Calculated properties

MnCuAu in I4mm by r2SCAN -> ηQ(Mn) 0.00, Mn quadrupolar coupling magnitude 1.95 MHz, highest Mn NQR frequency 0.586 MHz, principal EFG component Vzz at the Cu site -1.84 ×10²¹ V/m², ηQ(Cu) 0.00
YCuZnAs2 in P3m1 by r2SCAN+SOC (remark: The undoped crystal's own electrons and holes change the coefficient by 10 μV/K or more up to 10¹⁸ per cm³ at 300 K, up to 10¹⁹ at 600 K and up to 10²⁰ at 900 K, and the second set's often at heavier doping and lower temperature too. Those values hang on the gap, and on giving electrons and holes the same relaxation time. r2SCAN usually makes a gap too narrow. HSE06 gives these bands a gap of 0.37 eV) -> intrinsic Seebeck coefficient at 300 K with DOS scattering 221 uV/K, intrinsic Seebeck coefficient at 600 K with DOS scattering 128 uV/K, intrinsic Seebeck coefficient at 900 K with DOS scattering 102 uV/K
Cd5ZnSe4Te2 in Cm by HSE06 -> theoretical max. energy gap near EF 1.321 eV, theoretical highest occupied to lowest unoccupied eigenvalue gap 1.321 eV
SrB2C2 in I4/mcm by r2SCAN -> softest optical mode frequency at q = 0 (negative if unstable) 146.1 cm-1, directionally averaged lattice thermal conductivity κL at 300 K 34.28 W/(m K), κL perpendicular to c at 300 K 44.58 W/(m K), lattice thermal conductivity κL along c at 300 K 13.67 W/(m K), average lattice thermal conductivity of the isotopically pure crystal at 300 K 37.06 W/(m K)
Y4PdZn2Al in R-3m by r2SCAN -> unscreened Drude plasma energy 3.50 eV, smallest principal value of unscreened ħω_p 3.34 eV, position of the lowest plasmon resonance 12.56 eV, solar energy absorption of an opaque layer 46 %, visible transmittance T_vis at a film thickness of 10 nm 29 %, bandwidth of hyperbolic dispersion 0.00 eV
Cu3Be8Al in R3m by r2SCAN -> cell volume per atom 9 Å^3/atom
coesite (SiO2) in C2/c by GW (G0W0 from r2SCAN) -> theoretical minimum vertical gap between the valence and conduction bands 9.75 eV, quasiparticle residue at the top of the valence band 0.82, Z factor at the conduction band edge 0.87; vs observed: SiO2 (P42/mnm): optical gap = 8.75 eV (single crystal, 290 K, optical absorption threshold)
MgIrPdIn in F-43m by r2SCAN -> DOS at EF 0.38 per eV per atom